Computed values

## C₄₀H₂₄CuN₆O₆ (P1̄)
r2SCAN+rVV10 results
elastic constant (C24): -0.3 GPa
elastic constant (C25): 2.9 GPa
elastic constant (C26): 1.1 GPa
elastic constant (C34): 0.4 GPa
elastic constant (C35): 7.7 GPa
elastic constant (C36): 4.1 GPa

## titanite-type CaSi2O5 (C2/c)
revTPSS results
volume: 10.2 Å³ per atom
measured: volume = 10.00 Å³/atom (diffraction)

## Ba₄Si₂Te₅Se₃ (P1)
r2SCAN meta-GGA results
powder d: 5.50 pm/V
largest d with pump and harmonic polarised alike: 9.70 pm/V
Miller ratio: 0.045 pm/V

## SnSe/MoSi₂N₄ bilayer
r2SCAN+rVV10 with HSE06 band edges results
remark: this method failed a lab check: barrier for holes
hole barrier from the lower sheet into the upper: -1.370 eV

## GaZnPdRh (F4̄3m)
r2SCAN meta-GGA results
colour CIELAB (L*): 75
colour CIELAB (a*): -5
colour CIELAB (b*): 8
colour CIELAB (C*): 9

## MnPS₃ (P3̄1m), for T = 300 K
r2SCAN+rVV10 results
frequency below which heat is carried in 100 nm grains (50%): 60 cm-1
frequency below which heat is carried in 100 nm grains (90%): 117 cm-1

## ScPbCsCl₆ (P312)
r2SCAN+rVV10 results
formation energy: -2.12 eV per atom

## DyKP₄O₁₂ (C2/c)
r2SCAN meta-GGA results
remark: 4f levels left out
gap slope with pressure: 126 meV/GPa
calculated gap slope with log volume: -4.71 eV
calculated least direct gap slope with log volume: -4.56 eV
hydrostatic bulk modulus: 37.3 GPa